Laboratory data

formula, source, unit cell volume [Å³]
"NiGa (CsCl type, Pm-3m, 2 atoms per cell)", experimental, 23.89
"CsEuP4O12 (P21/c, Z = 4, 293 K, diffraction)", experimental, 997.1